Experiment gives Sb2O5 (C2/c, 28 atoms per cell, diffraction) a unit cell volume of 318.4 Å³.
Experiments find that In2Ge2O7 (C2/m, 22 atoms per cell, diffraction) has a unit cell volume of 276 Å³.
Experiments find that HgGa2Se4 (I-4, Z = 2, X-ray diffraction) has a unit cell volume of 350.9 Å³.
Experiments find that Co2CuS4 (cubic, Fd-3m, Z = 8) has a unit cell volume of 851.2 Å³.
Experiment gives Bi5(AlCl4)3 (R-3c, hexagonal axes, 120 atoms per cell) a unit cell volume of 3667 Å³.
Experiments find that V3Sb (Pm-3n, 8 atoms per cell, diffraction) has a unit cell volume of 120.6 Å³.
Experiments find that C5HF2 (P21/c, 32 atoms per cell, 180 K, diffraction) has a unit cell volume of 398.6 Å³.
Experiment gives C7H7N5O3 (P-1, Z = 2, 295 K, diffraction) a unit cell volume of 383.7 Å³.